Measured properties

composition	volume of the unit cell (experimental) [Å³]
YSF (P63/mmc, 12 atoms per cell, diffraction)	236.9
NiH12SO10 (P41212, 96 atoms per cell, diffraction)	843.9
KGd2CuMo4O16 (C2/c, Z = 4, diffraction)	1308
Ho3Fe5O12 (garnet, Ia-3d, 160 atoms per cell, 298 K)	1893
CaZn13 (D23, Fm-3c, 112 atoms per cell)	1785
KNa2Si12B3O30 (P6/mcc, Z = 2, diffraction)	1229
MgCuP (Pnma, Z = 4, X-ray diffraction)	179.6
Na5NiO4 (Pbca, Z = 8, diffraction)	1092
TbCrO3 (Pnma, Z = 4, powder, 295 K, X-ray Rietveld)	221.9
Zr2SnC (P63/mmc, 8 atoms per cell)	142.7
Tl2HgGeSe4 (tetragonal, I-42m, Z = 2, XRD)	432.2
Cu (fcc, Fm-3m, 4 atoms per cell)	47.28
SrVHO2 (P4/mmm, Z = 1, powder)	56.73
Yb2Ti2O7 (cubic pyrochlore, Fd-3m, Z = 8, 100 K, neutron powder diffraction)	1002
C2H5N4Cl (P21, 24 atoms per cell, 293 K, diffraction)	270.7
LiMnAs (tetragonal, P4/nmm, Z = 2, 293 K, powder XRD)	111.6